First-principles data

tetragonal La2NiPt4Sb3 [P-4m2, tetragonal] | DFT (r2SCAN) | quadrupole coupling size (Ni): 11.2 MHz | highest NQR line (Ni): 5.66 MHz
monoclinic Sr2IrTaO6 [C2/m, monoclinic] | r2SCAN shifted to the HSE06 gap | onset of direct absorption at 1 per μm: 3.56 eV | calculated onset above band gap: 0.44 eV | onset of direct absorption at 10 per μm: 4.35 eV | direct absorption at 589 nm: 0.00 per μm | efficiency of an ideal solar cell 0.5 μm thick by direct absorption: 1.2 %
cubic HfZn3 [Pm-3m, cubic] | DFT (r2SCAN) | density: 9.74 g/cm³ | cohesive energy: 2.91 eV/atom | states at Fermi level: 0.57 per eV per atom
α-tristrontium phosphate [R-3m, rhombohedral], electrons | HSE06 with spin–orbit coupling | highest power factor over relaxation time (with a coefficient of at least 100 microvolt per K, 300 K): 2.8 ×10¹⁰ W/(m K² s) | highest power factor over relaxation time (with a coefficient of at least 100 microvolt per K, 600 K): 20 ×10¹⁰ W/(m K² s)
orthorhombic ScZr2NiCu2Al3 [Amm2, orthorhombic] | DFT (r2SCAN) | quadrupole coupling size (Zr): 23.0 MHz | highest NQR line (Zr): 6.51 MHz | field gradient Vzz (Ni): -2.74 ×10²¹ V/m² | field gradient's asymmetry (Ni): 0.33 | quadrupole coupling size (Ni): 10.7 MHz | highest NQR line (Ni): 5.45 MHz
tetragonal MnRhIr2 [I-4m2, tetragonal] | DFT (r2SCAN) | mean Bader charge (Mn): 0.97 e | mean Bader charge (Rh): -0.16 e | mean Bader charge (Ir): -0.41 e
cubic TiNiAgAl [F-43m, cubic] | RPA@r2SCAN | formation energy: -0.15 eV per atom
In2AlTeSe2 [Cm], -2% biaxial strain in the (001) plane | r2SCAN+D3(BJ) | hole mass (harmonic mean over directions): 0.344 m_e | energy relative to the unstrained cell: 6.961 meV/atom | mean in-plane stress, positive in tension: -1.881 GPa
alpha-quartz silicon(IV) oxide, Li–Mg defect pair (Li_i–Mg_Si) | PBE0 (remark: the host may rearrange around Mg_Si–Li_i(+2)) | transition level above valence band (+2/+1): 0.87 eV
IrSF [P3m1] | r2SCAN+rVV10 | gap slope with pressure: -73.7 meV/GPa | calculated gap slope with log volume: 3.22 eV | calculated least direct gap slope with log volume: 0.57 eV | hydrostatic bulk modulus: 43.8 GPa
simple cubic barium bismuth oxide, under 6 GPa pressure | PET-MAD-S 1.6 (machine-learned potential) | volume: 15.8 Å³ per atom; vs experimental value: BaBiO3 (C2/m) at ambient pressure: volume = 16.35 Å³/atom (diffraction)
orthorhombic LiMnPO4 (lithium manganese(II) phosphate) [Cmcm, orthorhombic] | r2SCAN+U | highest phonon frequency: 1154 cm-1 | highest longitudinal phonon frequency at gamma: 1154 cm-1 | mean phonon frequency: 455 cm-1 | Debye temperature of the mean phonon frequency: 873 K | widest phonon gap: 284 cm-1 | zero point energy: 84.7 meV/atom
triclinic Ag2NpBr5 [P1, triclinic] | hybrid DFT (HSE06) | calculated least direct gap: 3.09 eV
rhombohedral CuRhS2 [R3m, rhombohedral] | DFT (r2SCAN) | formation energy: -0.46 eV per atom
rhombohedral Ba3Ga(BO3)3 [R-3, rhombohedral] | DFT (r2SCAN) | formation energy: -2.85 eV per atom
2H-niobium(IV) telluride, sheet, 3-layer-thick film | rev-vdW-DF2 | cleavage energy: 0.47 J/m²
Li2ZnGeO4 [Pmn21] | DFT (r2SCAN) | elastic constant (C44): 40.9 GPa | elastic constant (C55): 42.7 GPa | elastic constant (C66): 40.4 GPa
orthorhombic GdAlO3 (100) on top of tetragonal GeO2 (100) | r2SCAN+rVV10 with HSE06 band edges (remark: 4f levels left out) | valence offset (film less substrate): 0.187 eV | conduction offset (film less substrate): 3.27 eV
Ca2ZnCdP2 [Cm], 1 + 1 superlattice | SCAN | formation energy: -0.85 eV per atom
tetragonal Sc2SnTe [I41/amd, tetragonal] | r2SCAN+rVV10 | reflectance (450 nm): 43 % | reflectance (550 nm): 44 % | reflectance (633 nm): 44 % | reflectance (650 nm): 44 %
orthorhombic Cs3ScBi2 [Ibam, orthorhombic] | r2SCAN+rVV10 | distance to the next valence band: 0.39 eV
tetragonal Al4Sb3As [I-42m, tetragonal] | r2SCAN+rVV10 | shear modulus: 35 GPa | Young's modulus: 88 GPa
ThSiS4 [I41/acd] | DFT (r2SCAN) | density: 4.42 g/cm³ | energy above competing phases: 11 meV/atom | cohesive energy: 5.26 eV/atom
In2Al4As3Sb3 [P3m1] | DFT (r2SCAN) | calculated smallest direct gap: 0.186 eV